Calculations on F2O9Sr2Ti4 (space group C2/m) with r2SCAN meta-GGA yield a constant-volume heat capacity (Cv, 50 K) of 51 J/(mol K), a constant-volume heat capacity (Cv, 100 K) of 141 J/(mol K), a constant-volume heat capacity (Cv, 200 K) of 267 J/(mol K), a constant-volume heat capacity (Cv, 298 K) of 330 J/(mol K), a constant-volume heat capacity (Cv, 600 K) of 394 J/(mol K) and a constant-volume heat capacity (Cv, 1000 K) of 413 J/(mol K).
With r2SCAN+rVV10, we obtain for K2PdSe2 (space group Immm) a phonon contribution to the entropy (T = 50 K) of 26.5 J/(mol K), a phonon contribution to the entropy (T = 100 K) of 77.0 J/(mol K), a phonon contribution to the entropy (T = 200 K) of 150.0 J/(mol K), a phonon contribution to the entropy (T = 298 K) of 197.0 J/(mol K), a phonon contribution to the entropy (T = 600 K) of 282.5 J/(mol K) and a phonon contribution to the entropy (T = 1000 K) of 346.0 J/(mol K).
Calculations on MoP (space group P-6m2) (+2.4% shear strain between [11-20] and [0001]) with PBEsol+DMFT yield a coefficient of the T-linear term in the electronic heat capacity of 2.002 mJ/(mol K²). In experiments on MoP (P-6m2), the Sommerfeld coefficient is 2.38 mJ/(mol K²) (from the heat capacity, on a single crystal).
With r2SCAN meta-GGA, we obtain for Ba3Ag8 (space group Immm) an E_hull of 22 meV/atom, an energy of cohesion of 2.86 eV per atom, a N(E_F) of 0.39 per eV per atom, a Sommerfeld constant without mass enhancement of 10.0 mJ/(mol K²) and a ρ of 6.94 g/cc.
Calculations on Ba3CaSb2O6 (space group P-3m1) with r2SCAN meta-GGA yield an E_hull of 81 meV/atom, an energy of cohesion of 4.92 eV per atom, a N(E_F) of 0.26 per eV per atom, a Sommerfeld constant without mass enhancement of 7.4 mJ/(mol K²), a ρ of 5.93 g/cc and a formation energy E_f calculated with spin–orbit coupling (SOC) of -2.390 eV per atom.
Calculations on Ba2CuGe2O7 (space group P-421m) with r2SCAN meta-GGA yield a constant-volume heat capacity (Cv, 50 K) of 64 J/(mol K), a constant-volume heat capacity (Cv, 100 K) of 127 J/(mol K), a constant-volume heat capacity (Cv, 200 K) of 198 J/(mol K), a constant-volume heat capacity (Cv, 298 K) of 236 J/(mol K), a constant-volume heat capacity (Cv, 600 K) of 278 J/(mol K) and a constant-volume heat capacity (Cv, 1000 K) of 292 J/(mol K).
With r2SCAN meta-GGA, we obtain for amorphous Ni40Pd40P20 (remark: a learned potential made the glass) a vibrational entropy at 300 K of 3.96 k_B per atom and a ZPE of 34.6 meV/atom.
With r2SCAN meta-GGA, we obtain for BCo4Y (space group P6/mmm) a phonon contribution to the entropy (T = 50 K) of 9.0 J/(mol K), a phonon contribution to the entropy (T = 100 K) of 42.0 J/(mol K), a phonon contribution to the entropy (T = 200 K) of 108.0 J/(mol K), a phonon contribution to the entropy (T = 298 K) of 157.2 J/(mol K), a phonon contribution to the entropy (T = 600 K) of 254.4 J/(mol K) and a phonon contribution to the entropy (T = 1000 K) of 329.4 J/(mol K).